DFT results

With PBEsol+DMFT, we obtain for TiFeNiAl [F-43m] a Sommerfeld coefficient γ of 14.024 mJ/(mol K²).
Calculations on NiCuTe [P4/nmm] with PBEsol+DMFT yield a Sommerfeld coefficient γ of 4.068 mJ/(mol K²).
Calculations on Pd₂Pt₃Ag [P3̄m1] with r²SCAN yield a convex hull distance ΔE_hull of 11 meV per atom, an E_coh per atom of 4.73 eV per atom, a total density of states (TDOS) at EF of 1.30 per eV per atom, a bare Sommerfeld coefficient of 18.36 mJ/(mol K²), a volumetric mass density of 16.27 g/cc and a ΔEf with SOC of -0.041 eV per atom.
Calculations on ThSi2 [I41/amd] with r²SCAN yield a convex hull distance ΔE_hull of 14 meV per atom, an E_coh per atom of 5.71 eV per atom, a total density of states (TDOS) at EF of 0.68 per eV per atom, a bare Sommerfeld coefficient of 4.80 mJ/(mol K²), a volumetric mass density of 7.77 g/cc and a ΔEf with SOC of -0.612 eV per atom. In experiments on it, the density is 7.79 g/cm³ (α, tetragonal, theoretical density) and the formation enthalpy is -42 kcal/mol, or -0.607 eV/atom (Cc (tetragonal, α), 298 K).
Calculations on Zr₄MnFe₃ [P4/mmm] with r²SCAN yield a convex hull distance ΔE_hull of 120 meV per atom, an E_coh per atom of 5.02 eV per atom, a total density of states (TDOS) at EF of 0.97 per eV per atom, a bare Sommerfeld coefficient of 18.32 mJ/(mol K²) and a volumetric mass density of 7.12 g/cc.
Calculations on PdPtSi [P6₃mc] with PBEsol+DMFT yield a Sommerfeld coefficient γ of 2.154 mJ/(mol K²).
With r2SCAN+U, we obtain for LiPbMnCl6 [P-31c] a convex hull distance ΔE_hull of 43 meV per atom, a total density of states (TDOS) at EF of 0.38 per eV per atom, a bare Sommerfeld coefficient of 8.10 mJ/(mol K²), a volumetric mass density of 3.65 g/cc and a ΔEf with SOC of -1.404 eV per atom.
Calculations on Hf₃Cu₆Ga₅ [Immm] with r²SCAN yield a convex hull distance ΔE_hull of 13 meV per atom, an E_coh per atom of 4.38 eV per atom, a total density of states (TDOS) at EF of 0.36 per eV per atom, a bare Sommerfeld coefficient of 11.8 mJ/(mol K²), a volumetric mass density of 10.18 g/cc and a ΔEf with SOC of -0.335 eV per atom.
With r²SCAN, we obtain for La3Pt2Zn2Si4 [Immm] a convex hull distance ΔE_hull of 10 meV per atom, an E_coh per atom of 5.03 eV per atom, a total density of states (TDOS) at EF of 0.38 per eV per atom, a bare Sommerfeld coefficient of 9.9 mJ/(mol K²), a volumetric mass density of 7.70 g/cc and a ΔEf with SOC of -0.959 eV per atom.
Calculations on Hf₆Pd₇Al₁₆ [Fm3̄m] with r²SCAN yield a heat capacity per unit mass at 300 K of 0.298 J/(g K) and an electronic heat capacity of 6 J/(mol K).
Calculations on EuCuGa₂ [Cmcm] with r²SCAN yield a convex hull distance ΔE_hull of 24 meV per atom, an E_coh per atom of 3.39 eV per atom, a total density of states (TDOS) at EF of 0.47 per eV per atom, a bare Sommerfeld coefficient of 4.48 mJ/(mol K²) and a volumetric mass density of 7.50 g/cc.
Calculations on Nb₂GaC [R3m] with PBEsol+DMFT yield a Sommerfeld coefficient γ of 4.484 mJ/(mol K²).
With PBEsol+DMFT, we obtain for ordered Ta₀.₅Nb₀.₅Au₂ [Cmmm] a Sommerfeld coefficient γ of 2.727 mJ/(mol K²).
With r²SCAN, we obtain for ScMn₂B₂ [I4/mmm] a convex hull distance ΔE_hull of 53 meV per atom, an E_coh per atom of 5.06 eV per atom, a total density of states (TDOS) at EF of 0.39 per eV per atom, a bare Sommerfeld coefficient of 4.60 mJ/(mol K²) and a volumetric mass density of 5.33 g/cc.
With r2SCAN+rVV10, harmonic, at constant volume, we obtain for SiBr₂Cl [C2/m] (remark: relaxed again to a volume 9% smaller than its try's) a harmonic heat capacity CV at 298 K (r2SCAN) of 88.8 J/(mol K).
With PET-OMAD-S (machine-learned potential), we obtain for MgSO4 [Cmcm] an average linear thermal expansion coefficient at 300 K of 13.52 ppm/K, a Grüneisen parameter at 300 K of 1.090, a heat capacity at 300 K under constant pressure of 97.80 J/(mol K) and an entropy at 298.15 K of 90.36 J/(mol K). Experiment gives it a linear thermal expansion coefficient of 12.5 10⁻⁶/K (300 K, neutron powder diffraction). Experiment gives MgSO4 (orthorhombic) a standard entropy of 91.6 J/(mol K) (298 K). Experiment gives MgSO4 (phase not stated) a heat capacity of 23.01 cal/(mol K) (298.15 K).
With PBEsol+DMFT, we obtain for a (110) slab of MgScHfFe [P4mm] (film thickness 6.5 Å) a Sommerfeld coefficient γ of 9.544 mJ/(mol K²).
With PBEsol+DMFT, we obtain for a (110) slab of NbMoPt₄ [Pmmm] (film thickness 4.5 Å) a Sommerfeld coefficient γ of 12.600 mJ/(mol K²).
With r²SCAN, we obtain for NiRu₃P₈ [P2/m] a convex hull distance ΔE_hull of 40 meV per atom, an E_coh per atom of 4.81 eV per atom, a total density of states (TDOS) at EF of 0.31 per eV per atom, a bare Sommerfeld coefficient of 8.9 mJ/(mol K²) and a volumetric mass density of 5.87 g/cc.
With r²SCAN, we obtain for Ru₅PtAl₆ [Immm] a convex hull distance ΔE_hull of 4 meV per atom, an E_coh per atom of 5.73 eV per atom, a total density of states (TDOS) at EF of 0.64 per eV per atom, a bare Sommerfeld coefficient of 18.0 mJ/(mol K²), a volumetric mass density of 8.94 g/cc and a ΔEf with SOC of -0.831 eV per atom.
Calculations on a (101̄0) slab of Pd₂NiSb₆ [P3̄1m] (film thickness 5.7 Å) with PBEsol+DMFT yield a Sommerfeld coefficient γ of 8.712 mJ/(mol K²).
Calculations on CoPd₄Al₅ [P4/mmm] with PBEsol+DMFT yield a Sommerfeld coefficient γ of 14.34 mJ/(mol K²).
Calculations on In₂AlO₄ [P2/m] with PET-MAD, harmonic, on a structure that the potential relaxed and DFT didn't yield an edge ratio ν_high/ν_low of the lowest-lying vibrational band gap predicted by an ML potential (1 for a gapless spectrum) of 1.05, a zero-point vibrational energy (ZPVE) from a machine-learning interatomic potential of 68.8 meV per atom and a vibrational entropy at 298 K from a machine-learning potential of 133.0 J/(mol K).
Calculations on Sr₂Pd₃CuSb₄ [P4̄m2] with r²SCAN yield a convex hull distance ΔE_hull of 6 meV per atom, an E_coh per atom of 3.74 eV per atom, a total density of states (TDOS) at EF of 0.38 per eV per atom, a bare Sommerfeld coefficient of 8.9 mJ/(mol K²), a volumetric mass density of 7.46 g/cc and a ΔEf with SOC of -0.744 eV per atom.